Computed values

In experiments on LiPb (Pm-3m), the volume is 21.84 Å³/atom (diffraction). With r²SCAN+rVV10, we obtain for β-LiPb (Pm-3m) an atomic volume of 21.8 A^3/atom. When MoB2 (P6/mmm) is measured, the volume is 8.36 Å³/atom (diffraction). With PET-MAD-S 1.6 (machine-learned potential), we obtain for molybdenum diboride (MoB2) (P63/mmc, no. 194) an atomic volume of 9.1 A^3/atom. When unstrained NaBr (Fm-3m) is measured, the volume is 26.65 Å³/atom (305 K, diffraction). With PBEsol, we obtain for rock-salt NaBr (Fm-3m) (-2% uniaxial strain along [001]) an atomic volume of 25.5 A^3/atom. In experiments on BPO4 (I-4), the volume is 10.38 Å³/atom (diffraction). With PBEsol, we obtain for cristobalite-type boron phosphate an atomic volume of 10.7 A^3/atom. Experiment gives LaPd3 (Pm-3m) a volume of 18.85 Å³/atom (diffraction). Calculations on L12 LaPd3 with r2SCAN yield an atomic volume of 18.5 A^3/atom. With r2SCAN, we obtain for Sr2Rh3Ir intermetallic (R-3m, no. 166) an atomic volume of 19.0 A^3/atom. With r2SCAN, we obtain for LiCa2Ir intermetallic (Fm-3m, no. 225) an atomic volume of 21.8 A^3/atom. With MACE-MPA-0 (machine-learned potential), we obtain for NbWMoNi intermetallic (F-43m, no. 216) an atomic volume of 15.2 A^3/atom. With PBE, we obtain for TaRhCoAl intermetallic (P4mm, no. 99) an atomic volume of 13.8 A^3/atom. As measured, CuAsS (Pnma) has a volume of 19.35 Å³/atom (298 K, diffraction). With PBE, we obtain for lautite (CuAsS) (Pnma) an atomic volume of 20.0 A^3/atom. When MgSiO3 (R-3) is measured, the volume is 8.75 Å³/atom (diffraction). Calculations on akimotoite (magnesium metasilicate) with PET-OMAD-S (machine-learned potential) yield an atomic volume of 8.8 A^3/atom. With PBE, we obtain for ClLi2N3 (P42/mmc, no. 131) an atomic volume of 18.7 A^3/atom. Measurements on O9Te4 (R-3) find a volume of 13.97 Å³/atom (diffraction). Calculations on O9Te4 (R-3, no. 148) with r²SCAN+rVV10 yield an atomic volume of 14.0 A^3/atom. With PBE, we obtain for the lanthanum ruthenium germanide LaRu2Ge2 (I4/mmm, no. 139) an atomic volume of 19.3 A^3/atom. Calculations on the magnesium sulfide MgS2 (Ibam, no. 72) with r²SCAN+D3 yield an atomic volume of 18.1 A^3/atom. Calculations on La2ScNbO7 (Imma) with r2SCAN yield an atomic volume of 13.8 A^3/atom. Calculations on the nickel zinc germanide Ni2Zn3Ge (Fd-3m, no. 227) with r2SCAN yield an atomic volume of 13.0 A^3/atom. With r2SCAN, we obtain for the lanthanum tin silicide LaSnSi (Cmcm, no. 63) an atomic volume of 27.0 A^3/atom. With r²SCAN+rVV10, we obtain for H2HgNa2O2 (I4/mmm, no. 139) an atomic volume of 14.8 A^3/atom. When PbGeO3 (P2/c) is measured, the volume is 15.95 Å³/atom (diffraction). With r²SCAN+rVV10, we obtain for lead metagermanate (PbGeO3) (R-3, no. 148) an atomic volume of 15.0 A^3/atom. Calculations on CsCl-type HfPd with r2SCAN yield an atomic volume of 18.0 A^3/atom. With PET-OMAD-S (machine-learned potential), we obtain for the yttrium titanium nitride Y3TiN4 (Pm-3m, no. 221) an atomic volume of 13.1 A^3/atom. With r2SCAN, we obtain for the magnesium scandium oxide MgSc2O4 (Pnma, no. 62) an atomic volume of 10.9 A^3/atom. Calculations on Br3HS3Zr2 (Cm, no. 8) with r²SCAN+rVV10 yield an atomic volume of 25.1 A^3/atom. Measurements on ZrN (Fm-3m) find a volume of 11.99 Å³/atom (diffraction). Calculations on rock salt zirconium nitride (Fm-3m, no. 225) with SevenNet-l3i5 (machine-learned potential) yield an atomic volume of 12.3 A^3/atom. Calculations on CsCl-type CuY with TPSS yield an atomic volume of 20.5 A^3/atom. Measurements on unstrained ZnS (F-43m) find a volume of 19.78 Å³/atom (diffraction). With PET-OMat-S (machine-learned potential), we obtain for zinc blende ZnS ((001)-plane biaxial strain: +3%) an atomic volume of 20.7 A^3/atom. Calculations on the palladium mercury arsenide Pd5HgAs (P4/mmm, no. 123) with r2SCAN yield an atomic volume of 16.3 A^3/atom. Experimentally, YSb (Fm-3m) has a volume of 29.28 Å³/atom (diffraction). With r2SCAN, we obtain for rock salt yttrium antimonide (Fm-3m, no. 225) an atomic volume of 29.9 A^3/atom. With r²SCAN+rVV10, we obtain for the magnesium hafnium fluoride MgHfF6 (R-3, no. 148) an atomic volume of 13.5 A^3/atom. With r2SCAN, we obtain for the nickel tin telluride Ni12Sn3Te2 (C2/m, no. 12) an atomic volume of 13.9 A^3/atom. Experiment gives In3Y (Pm-3m) at ambient pressure a volume of 24.33 Å³/atom (diffraction). Calculations on AuCu3-type In3Y (Pm-3m, no. 221) (P = 2 GPa) with PBEsol yield an atomic volume of 23.1 A^3/atom.